{"formula": "YMnO3 (hexagonal ferroelectric, P63cm, 30 atoms per cell, single crystal, 300 K, single-crystal X-ray diffraction)", "source": "measured", "unit-cell volume [Å³]": 374}
{"formula": "AlAsO4 (α-quartz structure, P3121, 18 atoms per cell, 373 K, diffraction)", "source": "measured", "unit-cell volume [Å³]": 245}
{"formula": "Na2CuP4O12 (C2/c, 76 atoms per cell, diffraction)", "source": "measured", "unit-cell volume [Å³]": 960}
{"formula": "V2Zn3TePb3O14 (P321, 23 atoms per cell, 293 K, diffraction)", "source": "measured", "unit-cell volume [Å³]": 333}
{"formula": "K2HgC4N4 (Fd-3m, 88 atoms per cell, diffraction)", "source": "measured", "unit-cell volume [Å³]": 2080}
{"formula": "H5C4SNO4 (P-1, Z = 2, 150 K, diffraction)", "source": "measured", "unit-cell volume [Å³]": 309}
{"formula": "MgS (Fm-3m, 8 atoms per cell, 298 K, X-ray powder diffraction)", "source": "measured", "unit-cell volume [Å³]": 141}
{"formula": "Cr (bcc, Im-3m, 2 atoms per cell, 293 K)", "source": "measured", "unit-cell volume [Å³]": 24}
{"formula": "TaSi2 (CrSi2 type, P6222, Z = 3)", "source": "measured", "unit-cell volume [Å³]": 129}
{"formula": "Ba3CaTa2O9 (P-3m1, Z = 1, powder, time-of-flight neutron diffraction)", "source": "measured", "unit-cell volume [Å³]": 220}
{"formula": "K4Ru2Cl10O (I4/mmm, Z = 2, 296 K, X-ray diffraction)", "source": "measured", "unit-cell volume [Å³]": 872}
{"formula": "MgSiO3 (P21/c, Z = 8, diffraction)", "source": "measured", "unit-cell volume [Å³]": 424}
{"formula": "La5CoRe3O16 (P-1, Z = 1, diffraction)", "source": "measured", "unit-cell volume [Å³]": 324}
{"formula": "C9H8Cl (P-1, 36 atoms per cell, 113 K, diffraction)", "source": "measured", "unit-cell volume [Å³]": 365}
{"formula": "Mn2FeMoO6 (R3, hexagonal axes, Z = 3, 295 K)", "source": "measured", "unit-cell volume [Å³]": 330}
{"formula": "P2Pb8O13 (C2/m, 92 atoms per cell, diffraction)", "source": "measured", "unit-cell volume [Å³]": 1540}
{"formula": "NiS (P63/mmc, 4 atoms per cell, 300 K, diffraction)", "source": "measured", "unit-cell volume [Å³]": 55}
{"formula": "SmCuTeS (Pbca, 32 atoms per cell, 153 K, diffraction)", "source": "measured", "unit-cell volume [Å³]": 715}
{"formula": "C6HO2NCl4 (P-1, Z = 4, 293 K, diffraction)", "source": "measured", "unit-cell volume [Å³]": 931}
{"formula": "Ag4SeI2O4 (Pna21, Z = 4, diffraction)", "source": "measured", "unit-cell volume [Å³]": 872}
{"formula": "Os (P63/mmc, 2 atoms per cell)", "source": "measured", "unit-cell volume [Å³]": 28}
{"formula": "Co2SiP4O14 (C2/c, Z = 4, 293 K, diffraction)", "source": "measured", "unit-cell volume [Å³]": 999}
{"formula": "Tc (hexagonal, P63/mmc, 2 atoms per cell)", "source": "measured", "unit-cell volume [Å³]": 29}
{"formula": "TiBr4 (cubic, Pa-3, 40 atoms per cell)", "source": "measured", "unit-cell volume [Å³]": 1430}
{"formula": "Mo3Al2C (β-Mn type, cubic, P4332, 24 atoms per cell, nominal composition)", "source": "measured", "unit-cell volume [Å³]": 324}
{"formula": "RbHoO2 (R-3m, hexagonal axes, 12 atoms per cell, diffraction)", "source": "measured", "unit-cell volume [Å³]": 201}
{"formula": "U3Cu3Sn4 (Y3Au3Sb4 type, I-43d, 40 atoms per cell, polycrystal, powder X-ray diffraction)", "source": "measured", "unit-cell volume [Å³]": 863}
{"formula": "C7H12O4 (P-1, 46 atoms per cell, 243 K, diffraction)", "source": "measured", "unit-cell volume [Å³]": 402}
{"formula": "Gd3Os4Ge13 (Pr3Rh4Sn13 type, Pm-3n, 40 atoms per cell)", "source": "measured", "unit-cell volume [Å³]": 735}
{"formula": "Fe2CuS3 (Pnma, Z = 4, diffraction)", "source": "measured", "unit-cell volume [Å³]": 446}
{"formula": "Se (gray, hexagonal, P3121, 3 atoms per cell)", "source": "measured", "unit-cell volume [Å³]": 82}
{"formula": "BiCuSeO (P4/nmm, 8 atoms per cell, 298 K)", "source": "measured", "unit-cell volume [Å³]": 137}